compound; symmetry; system; functional; result; experiment
LiH; Fm-3m, no. 225; -; PBEsol; "cell parameter a 3.974 Å; calculated density 0.841 g cm⁻³; average nearest-neighbour interatomic distance 1.987 Å; Li–neighbour distance averaged over the 6 closest atoms 1.987 Å"; a = 4.083 Å (298 K, X-ray diffraction), density = 0.78 g/cm³ (288 to 293 K)
HfSiC2; P63mc, no. 186; under biaxial strain of +0.5% in the (10-10) plane; r2SCAN; static dielectric constant κ 17; -
In2ScLiBr6; Fm-3m, no. 225; -; an independent-particle absorption spectrum (r²SCAN+rVV10, shifted to HSE06's gap); "birefringence value (Δn) at λ = 589 nm 0.000; refractive index at a wavelength of 589 nm 2.21; computed absorption onset relative to the band gap 0.21 eV"; -
InNi4Y; F-43m, no. 216; -; r2SCAN; total magnetic moment per atom 0.0 μB per atom; -